{"formula": "1T-HfS2", "sg": "P-3m1", "case": "at 4 GPa", "xc": "PET-OMat-S+D3(BJ) (machine-learned potential)", "κ_l,avg (300 K) [W/mK]": 13.77, "κ_lat ⊥ c at 300 K [W/mK]": 17.42, "lattice thermal conductivity κ_L along c at 300 K [W/mK]": 6.456, "average κ_L at 300 K (isotopically pure) [W/mK]": 13.91}
{"formula": "4H-stannic sulfide", "xc": "r2SCAN+D3(BJ)", "κ_l,avg (300 K) [W/mK]": 10.89, "κ_lat ⊥ c at 300 K [W/mK]": 15.36, "lattice thermal conductivity κ_L along c at 300 K [W/mK]": 1.963, "average κ_L at 300 K (isotopically pure) [W/mK]": 11.14, "experiment": "SnS2 (P-3m1): thermal conductivity = 3.45 W/(m K) (nanostructure, 16 nm, in the basal plane, 295 K, microfabricated thermoelectric measurement platform)"}